With r2SCAN meta-GGA, we obtain for La2Pd2Sn (space group P4/mbm) an average Bader volume of La of 22.1 Å³, an average Bader volume of Pd of 24.3 Å³ and an average Bader volume of Sn of 31.2 Å³.
With r²SCAN+rVV10, we obtain for Sb2TeSe2 (space group R-3m) an atomic volume of 28.9 Å3/atom. As measured, Sb2TeSe2 (R3m) has a volume of 28.79 Å³/atom (diffraction).
With r2SCAN meta-GGA, we obtain for AuInS (space group P2_1/c) a ΔE_hull of 42 meV per atom, an E_coh of 3.37 eV/atom, a mass density of 8.22 g/cm^3 and a formation energy per atom including spin-orbit coupling of -0.448 eV/atom.
Calculations on Ba3ScZn4 (space group P4/mmm) with r2SCAN meta-GGA yield a CIE L* of 79, a color coordinate a* of -3, a CIE 1976 b* coordinate of 3 and a chroma (C*_ab) of 5.
Calculations on Ni2HfSi (space group P63/mmc) with r2SCAN meta-GGA yield an ε_1 at 633 nm of 4.8 and an imaginary part of the dielectric function at 633 nm of 13.
With r2SCAN meta-GGA, we obtain for TlSbS2 (space group R-3) a formation enthalpy of -0.40 eV/atom.
With HSE06 with spin–orbit coupling, we obtain for valence-band holes in zircon-type scandium orthophosphate (space group I4_1/amd) a thermopower at 600 K for a doping level of 1e+18 cm⁻³ of 752 μV K⁻¹, a thermopower at 600 K for a doping level of 1e+19 cm⁻³ of 554 μV K⁻¹, a thermopower at 600 K for a doping level of 1e+20 cm⁻³ of 358 μV K⁻¹ and a thermopower at 600 K for a doping level of 1e+21 cm⁻³ of 186 μV K⁻¹.
Calculations on SrPd3AgAu (space group P-6m2) with r2SCAN meta-GGA yield a bulk modulus B of 107 GPa.
With r2SCAN meta-GGA, we obtain for AsCeOSe2 (space group P2_1/m) a 5d-projected local density of states at the Fermi level per eV per cerium atom of 0.037, a 4f-projected local density of states at the Fermi level per eV per cerium atom of 2.95, a 4s-projected local density of states at the Fermi level per eV per arsenic atom of 0.014, a 4p-projected local density of states at the Fermi level per eV per arsenic atom of 0.16, a 2p-projected local density of states at the Fermi level per eV per oxygen atom of 0.036 and a 4p-projected local density of states at the Fermi level per eV per selenium atom of 0.048.
Calculations on Mg2MnPd3 (space group C2/m) with r2SCAN meta-GGA yield a resistivity–mean free path product along the worst axis of 22.3 ×10⁻¹⁶ Ω m².
With r2SCAN meta-GGA, we obtain for Mg3Pd6Pt (space group P2_1/m) a closest Mg–Pd contact distance of 2.64 Å, a smallest palladium–palladium separation d_min of 2.72 Å and a closest Pd–Pt contact distance of 2.73 Å.
With r²SCAN with HSE06 band edges, we obtain for Pd vacancy in BaDy2PdO5 (space group P4/mbm) (remark: further charges may be stable) a spectral width of the emission at T = 300 K (e⁻ capture, initial q = -1) of 0.64 eV.
With r²SCAN+U, we obtain for Fe2V(PO4)3 (space group C2/c) (remark: without LO-TO splitting) a highest-frequency Γ mode without LO–TO splitting of 1209 cm^-1.
With r2SCAN meta-GGA, we obtain for AgInMg2S4 (space group Cm) a mass density of 3.52 g/cm^3, an energy relative to competing phases of 37 meV per atom and an E_coh of 3.64 eV/atom.
Calculations on Al2MnY (space group Cmcm) with r2SCAN meta-GGA yield a bulk modulus B of 79 GPa.
With PBEsol+DMFT, we obtain for Mn2NiPdPt2Ru2 (space group C2/m) (lattice fixed to that of Fe2Pt2PdMn2Ni) a largest screened d-shell local moment in the paramagnetic phase of 3.565 μB and a largest instantaneous d-shell magnetic moment of 3.739 μB.
Calculations on GaNiV4 (space group Cmmm) with r2SCAN meta-GGA yield an interband ε_2 at 3 eV of 21 and an interband ε_2 at 5 eV of 11.
Calculations on V3SnC (space group Cmcm) with r2SCAN meta-GGA yield a shear modulus μ of 84.9 GPa, a Young's modulus E of 211 GPa, a ν of 0.24, a mass density of 6.86 g/cm^3, a modulus of hydrostatic compression of 134 GPa and a universal elastic anisotropy (A_U) of 0.30.
With GGA-PBEsol, we obtain for Cd5OTe4 (space group I-4m2) a bulk modulus B of 49 GPa.
With RPBE, we obtain for tetragonal bismuthyl bromide (remark: it relaxed far from the starting structure) a highest zone-centre mode frequency (LO/TO splitting included) of 481 cm^-1.
Calculations on FrGdPo2 (space group R-3m) with r²SCAN+rVV10 yield an electric field gradient V_zz at Fr of -24.0 ×10²¹ V/m², an electric field gradient asymmetry η at the francium nucleus of 0.00, an electric field gradient V_zz at Gd of 0.70 ×10²¹ V/m², an electric field gradient asymmetry η at the gadolinium nucleus of 0.11, a modulus of the gadolinium nuclear quadrupole coupling e²Qq/h of 21.6 MHz and a highest Gd NQR frequency of 10.8 MHz.
With optB88-vdW, we obtain for N4RuTa3 (space group P-3m1) a density of states within about 0.2 eV of the Fermi energy of 0.538 states/eV per atom.
With GW (G0W0 from r²SCAN), we obtain for RbSmTe2 (space group R-3m) (remark: 4f levels left out) a theoretical E_g^dir of 3.47 eV, a renormalisation factor Z at the valence-band maximum of 0.78, a quasiparticle renormalization factor Z at the CBM of 0.79, a bandgap calculated with spin–orbit coupling (SOC) of 2.32 eV and a theoretical smallest same-k valence-to-conduction gap with SOC of 3.25 eV.
With GGA-PBEsol, we obtain for WFe5 (space group P-62m) an atomic volume of 10.8 Å3/atom.
With HSE06 hybrid DFT, we obtain for CrF6Sr (space group C2/m) a theoretical energy band gap of 2.99 eV.
With r2SCAN meta-GGA, we obtain for CaGe2Pd (space group Cmcm) a bulk modulus B of 80 GPa.
With HSE06 hybrid DFT, we obtain for ordered Hf0.5Ti1.5Mn (space group P4/mmm) a density of states within about 0.2 eV of the Fermi energy of 0.658 states/eV per atom.
Calculations on BaZn2Si2O7 (space group Cmcm) with r2SCAN meta-GGA yield a magnetic moment of 0.00 Bohr magnetons per atom.
With r²SCAN with spin–orbit coupling, we obtain for electrons in the conduction band of BaCuTe3Y (space group Cmcm) (remark: The undoped crystal's own electrons and holes change the coefficient by 10 μV/K or more up to 10¹⁸ per cm³ at 600 K and up to 10¹⁹ at 900 K, and the second set's often at heavier doping and lower temperature too. Those values hang on the gap, and on giving electrons and holes the same relaxation time. r2SCAN usually makes a gap too narrow. HSE06 gives these bands a gap of 0.90 eV) a thermopower at 900 K for a doping level of 1e+18 cm⁻³ of -181 μV K⁻¹, a thermopower at 900 K for a doping level of 1e+19 cm⁻³ of -350 μV K⁻¹ and a thermopower at 900 K for a doping level of 1e+20 cm⁻³ of -181 μV K⁻¹.
Calculations on Au3GaSc4 (space group R-3m) with r2SCAN meta-GGA yield a 3d-projected local density of states at the Fermi level per eV per scandium atom of 0.81, a 5d-projected local density of states at the Fermi level per eV per gold atom of 0.097, a 4s-projected local density of states at the Fermi level per eV per gallium atom of 0.029 and a 4p-projected local density of states at the Fermi level per eV per gallium atom of 0.31.
With r²SCAN+rVV10, we obtain for C5H8N2O5 (space group P-1) a B/G of 2.17, a longitudinal sound velocity v_L of 4.57 km s⁻¹, a transverse elastic wave velocity v_t of 2.44 km s⁻¹, an average speed of sound of 2.72 km s⁻¹, a Debye temperature of 399 K and a minimum lattice thermal conductivity κ_min of 1.3 W/m·K.
Calculations on Rh6ScY5 (space group Cmmm) with r2SCAN meta-GGA yield an electric field gradient V_zz at Sc of 0.15 ×10²¹ V/m², an electric field gradient asymmetry η at the scandium nucleus of 0.47, a modulus of the scandium nuclear quadrupole coupling e²Qq/h of 0.797 MHz and a highest Sc NQR frequency of 0.167 MHz.